Computed values

At the HSE06 level, orthorhombic BaSrHfS₄ (Cmmm, #65) (+0.5% equibiaxial strain in (001)) shows a length of lattice vector a of 7.001 Å, a lattice parameter b of 15.48 Å, a c of 6.938 Å, a density ρ of 4.697 g/cm^3, an average distance from each atom to its closest neighbor of 2.639 Å and a shortest S–neighbor distance in the first coordination shell of 2.461 Å.
In the lab, TiRu (Pm-3m) shows a = 3.06 Å (CsCl type). According to rev-vdW-DF2, B2 TiRu (Pm3̄m, #221) has a length of lattice vector a of 3.063 Å.
According to r2SCAN, TiPd3 (I4/mmm) has a length of lattice vector a of 3.902 Å and a c of 7.797 Å.
At the r2SCAN level, Sr2MgZn (P4/mmm) shows a length of lattice vector a of 3.937 Å, a c of 8.499 Å, a density ρ of 3.340 g/cm^3, an average distance from each atom to its closest neighbor of 3.436 Å, a shortest Sr–neighbor distance in the first coordination shell of 3.365 Å and a longest Sr–neighbour distance in the first coordination sphere of 3.937 Å.
Experiment gives BiCu3S3 (P212121) a = 6.706 Å (300 K, powder XRD, on the paper's own axes). At the r²SCAN+rVV10 level, orthorhombic BiCu₃S₃ (P2₁2₁2₁, #19) shows a length of lattice vector a of 6.608 Å, a lattice parameter b of 7.493 Å and a c of 10.510 Å.
In the lab, MnB2 (P6/mmm) shows a = 3.009, c = 3.037 Å (hexagonal). According to r²SCANh, AlB2-type MnB₂ has a length of lattice vector a of 3.020 Å and a c of 3.095 Å.
Experiment gives Na2SiO3 (Cmc21) a = 10.43, b = 6.02, c = 4.81 Å (diffraction, on the paper's own axes). According to AM05, orthorhombic Na₂SiO₃ (Cmc2₁, #36) has a length of lattice vector a of 10.598 Å, a lattice parameter b of 6.134 Å and a c of 4.849 Å.
Experiment gives BeO (P63mc) a = 2.69, c = 4.34 Å (bromellite, wurtzite type). At the PBE0 level, wurtzite BeO (P63mc) shows a length of lattice vector a of 2.686 Å and a c of 4.360 Å.
According to PBEsol, cubic Au₄GeSb₃ (Pm3̄m, #221) has a length of lattice vector a of 5.590 Å, a density ρ of 11.65 g/cm^3 and an average distance from each atom to its closest neighbor of 2.795 Å.
According to r2SCAN, Br incorporated on the S sublattice (next to 1 Pb, 3 Rb and 2 Th) in monoclinic Rb₂ThPbS₄ (P2/m, #10) (dopant: Br, 25%) has a length of lattice vector a of 7.664 Å, a lattice parameter b of 4.123 Å, a c of 8.162 Å, an average distance from the dopant site to its 6 nearest neighbors of 3.268 Å and a lattice volume change on a per-atom basis of 2.070 %.
As measured, PbAlO(BO3) (Pnma) has a = 6.921, b = 5.713, c = 8.021 Å (diffraction, on the paper's own axes). According to LAK, orthorhombic PbAlO(BO₃) (Pnma, #62) has a length of lattice vector a of 7.014 Å, a lattice parameter b of 5.785 Å and a c of 8.151 Å.
According to r2SCAN, Cr incorporated on the Mo sublattice in tetragonal Ti₂MoSi₂ (P4/mbm, #127) (1 in every 6 substituted) has a length of lattice vector a of 6.482 Å, a c of 3.482 Å, an average distance from the dopant site to its 4 nearest neighbors of 2.507 Å and a lattice volume change on a per-atom basis of -0.767 %.